Crystal	Space group	Case	Method	Remark	Result	experiment
Co65Fe23B6Zr6 metallic glass	-	-	DFT-r2SCAN	a learned potential made the glass	constant-volume specific heat (harmonic approximation, 100 K) 0.232 J g⁻¹ K⁻¹; constant-volume specific heat (harmonic approximation, 150 K) 0.313 J g⁻¹ K⁻¹; constant-volume specific heat (harmonic approximation, 200 K) 0.355 J g⁻¹ K⁻¹; constant-volume specific heat (harmonic approximation, 250 K) 0.380 J g⁻¹ K⁻¹; constant-volume specific heat (harmonic approximation, 300 K) 0.395 J g⁻¹ K⁻¹; constant-volume specific heat (harmonic approximation, 400 K) 0.411 J g⁻¹ K⁻¹	-
Lu3Y13O24	C2	-	DFT-r2SCAN	-	maximum thickness-shear-mode (TSM) coupling coefficient k² 0.0 %; maximum e31,f of a clamped film 0.03 C/m2; maximum energy harvesting figure of merit 0.01 GPa	-
trigonal TaMoSSe3	#156	-	r2SCAN+D3(BJ)	-	min. optical phonon freq. at Γ (imag. as negative) 22.64 cm⁻¹	-
cubic TiC(100)/trigonal TiSe2(0001) interface	-	-	r2SCAN+rVV10	-	separation work 0.69 J/m2; minimum interfacial distance 2.79 Å; ΔΦ (TiC relative to TiSe2) -0.86 eV	-
cubic intermetallic TmNi4In	#216	-	DFT-r2SCAN	-	bulk resistivity at room temperature 23.0 μΩ-cm	-
orthorhombic C3H5N3O8	#36	P = 8 GPa	r2SCAN+D4	-	calculated direct gap Eg,dir 3.953 eV	-
monoclinic silver zinc fluoride (Ag2Zn3F8)	#12	-	DFT-r2SCAN	-	constant-volume specific heat (Cv, 298 K) 0.512 J g⁻¹ K⁻¹	-
MgZr3	Pm-3m	-	DFT-r2SCAN	doubtful	mean magnitude of the group velocity on the Fermi surface 2.005 10⁵ m/s	-
monoclinic intermetallic Sr3CaAg	#8	-	DFT-r2SCAN	-	Sr 4d PDOS at EF (states/eV/Sr atom) 0.88; Ca 3d PDOS at EF (states/eV/Ca atom) 0.58; Ag 4d PDOS at EF (states/eV/Ag atom) 0.022	-
RhTeCl	C2/m	at 600 K	r2SCAN+rVV10	-	median free path ℓ of the phonons that carry heat 18 nm; median heat-carrier speed 2.0 km s⁻¹; median relaxation time of heat-carrying phonons 7.9 ps	-
orthorhombic SiS2	#33	under biaxial strain of -0.75% in the (001) plane	PET-OMAD-S (machine-learned potential)	-	min. optical phonon freq. at Γ (imag. as negative) 76.55 cm⁻¹	-
orthorhombic lanthanum silver oxide (LaAgO3)	#40	-	DFT-r2SCAN	-	min. optical phonon freq. at Γ (imag. as negative) 100.6 cm⁻¹	-
cubic Cs2NaAsCl6	#225	-	r2SCAN+rVV10	-	principal EFG component Vzz at the Cs site 0.00 ×10²¹ V/m²; principal EFG component Vzz at the Na site 0.00 ×10²¹ V/m²; principal EFG component Vzz at the As site 0.00 ×10²¹ V/m²; principal EFG component Vzz at the Cl site 13.5 ×10²¹ V/m²; asymmetry parameter η of the Cl EFG tensor 0.00; Cl quadrupolar coupling magnitude 26.8 MHz	-
κ-Hf9Mo4S	-	-	DFT-r2SCAN	-	Hf 5d PDOS at EF (states/eV/Hf atom) 0.71; Mo 4d PDOS at EF (states/eV/Mo atom) 0.54; S 3p PDOS at EF (states/eV/S atom) 0.034	-
epsilon-Ti2N	-	-	DFT-r2SCAN	-	formation energy per atom -1.46 eV atom⁻¹	formation enthalpy -397.4 kJ/mol (handbook value quoted as experimental)
tetragonal zinc gallium telluride (ZnGa2Te4)	#111	-	r2SCAN + spin-orbit coupling	The undoped crystal's own electrons and holes change the coefficient by 10 μV/K or more up to 10¹⁸ per cm³ at 900 K, and the second set's often at heavier doping and lower temperature too. Those values hang on the gap, and on giving electrons and holes the same relaxation time. r2SCAN usually makes a gap too narrow. HSE06 gives these bands a gap of 1.08 eV	a-axis Seebeck coefficient αa (undoped, T = 600 K) -249 μV K⁻¹; a-axis Seebeck coefficient αa (undoped, T = 900 K) -186 μV K⁻¹; Seebeck tensor component Scc at 600 K without doping -374 μV K⁻¹; Seebeck tensor component Scc at 900 K without doping -263 μV K⁻¹	-
hexagonal sodium aluminum bismuth hydride (NaAlBiH)	#186	-	DFT-PBEsol	-	min. optical phonon freq. at Γ (imag. as negative) 31.82 cm⁻¹	-
Ca3Ag2Au2	Cmmm	-	DFT-r2SCAN	-	imaginary part of the interband dielectric function at 0.5 eV 57; imaginary part of the interband dielectric function at 0.75 eV 28; imaginary part of the interband dielectric function at 1 eV 26; imaginary part of the interband dielectric function at 1.25 eV 16; imaginary part of the interband dielectric function at 1.5 eV 11; imaginary part of the interband dielectric function at 2 eV 6.5	-
triclinic Ba2(C3O3N3)(OCN)	#2	-	DFT-r2SCAN	-	energy above the convex hull 28 meV/atom; cohesive energy Ec 5.98 eV atom⁻¹; crystal density 3.82 g/cc	-
monoclinic MoPt2Se5Te	#8	-	r2SCAN+rVV10	-	formation energy per atom -0.35 eV atom⁻¹	-
P4/mmm TiAl(110) on I-42d MgSiAs2(101)	-	-	r2SCAN+rVV10 with HSE06 band edges	this method failed a lab check: a barrier's change between two metals on one substrate	barrier height ΦBn 0.76 eV; barrier height ΦBp 0.99 eV	-
kesterite Cu2ZnGeS4	-	electron trapped by its own lattice distortion	DFT-r2SCAN	no self-trapped carrier was found	polaron self-trapping energy 0.00 eV	-
tetragonal lead manganese oxide (Pb9Mn3O16)	#118	-	DFT-r2SCAN	-	shear modulus G 16 GPa; Young's modulus 45 GPa	-
monoclinic rubidium gadolinium copper sulfide (Rb2Gd4Cu4S9)	#12	T/K = 300	DFT-r2SCAN	-	50% quantile of the κL-weighted phonon frequency distribution for a 100 nm grain size 39 cm⁻¹; 90% quantile of the κL-weighted phonon frequency distribution for a 100 nm grain size 107 cm⁻¹	-
RbHfF5	Cmce	interstitial F, in the growth that favours it most	r2SCAN with HSE06 band edges	-	ΔEf(q = 0) with the Fermi energy at the VBM 1.96 eV; ΔEf(q = -1) with the Fermi energy at the VBM 4.68 eV	-
hexagonal intermetallic Sr2Mg12Au7	#174	-	DFT-r2SCAN	metallic, and in good metals electrons carry most of the heat	Pugh's ratio B/G 3.10; vl 3.56 km s⁻¹; shear wave velocity 1.69 km s⁻¹; mean sound velocity vm 1.90 km s⁻¹; Debye temperature (ΘD) 203 K; lower limit of lattice thermal conductivity 0.50 W/m·K	-
tetragonal ordered Sn0.5Si0.5P	#122	-	r2SCAN+SOC	-	calculated band gap 0.00 eV	-
Mn2Pd8Sn	C2/m	-	DFT-r2SCAN	-	calculated band gap 0.00 eV	-
Os(0001) contact to single-layer InSe	-	-	r2SCAN+rVV10 with HSE06 band edges	the sheet didn't stay whole; this method failed a lab check: a barrier's change between two contacts, against spectra	barrier height ΦBn 0.954 eV; barrier height ΦBp 1.46 eV	-
a-Se71Ag22In7	-	-	r2SCAN+rVV10	a learned potential made the glass	mass per unit volume 5.715 g/cc; Young's modulus 26.631 GPa; average atomic coordination 3.530; average bond length 2.619 Å; formation energy -0.062 eV atom⁻¹	-
orthorhombic intermetallic AgRuGa	#47	-	DFT-r2SCAN	doubtful	mean magnitude of the group velocity on the Fermi surface 5.715 10⁵ m/s	-
triclinic barium gold fluoride (BaAuF6)	#2	-	DFT-r2SCAN	-	second-order elastic constant C44 32.7 GPa; second-order elastic constant C55 25.9 GPa; second-order elastic constant C66 29.6 GPa; second-order elastic constant C14 11.6 GPa; second-order elastic constant C15 -1.4 GPa; second-order elastic constant C16 1.0 GPa	-